Calculated properties

Within DFT-HSE06, Na2PuS4Sc [No. 10] is found to have a computed band gap of 2.2 eV. CdMg2S4Zn [No. 121] was studied in DFT-r2SCAN, where its me* equals 0.23 m0. Within DFT-r2SCAN, Nd2Co3Al9 [Cmcm] is found to have an elastic constant C11 of 234 GPa, an elastic constant C12 of 76.6 GPa, an elastic constant C13 of 48.5 GPa, an elastic constant C22 of 225 GPa, an elastic constant C23 of 71.7 GPa and an elastic constant C33 of 183 GPa. hexagonal SrTa4O11(10-12) on orthorhombic Rh2S3(010) was studied in r²SCAN+rVV10, where its interfacial work of separation equals 0.905 J/m2, its minimum atom–atom distance between film and substrate equals 2.11 Å and its interface dipole (ID) equals 0.177 eV. rock-salt BaS [Fm-3m] was studied in DFT-r2SCAN, where its cell volume per atom equals 33 A^3/atom. Measurements on it find a volume of 32.58 Å³/atom (diffraction). AlNi2V [No. 225] was studied in DFT-r2SCAN, where its ΔHf equals -0.4 eV atom⁻¹. BrFeO2Ra [No. 63] was studied in r²SCAN+U, where its E_hull equals 198 meV/atom, its calculated density equals 5.57 g cm⁻³ and its formation energy per atom including spin-orbit coupling equals -2.039 eV atom⁻¹. Within DFT-r2SCAN, the 119Sn Mössbauer spectrum of In4Sn [C2/m] is found to have a δ(Sn) relative to CaSnO3 or SnO2 of 2.80 mm/s, a tin quadrupole splitting Δ of -0.64 mm/s, a principal EFG component Vzz at the Sn site of 7.63 ×10²¹ V/m² and an asymmetry parameter of the electric field gradient at Sn of 0.19.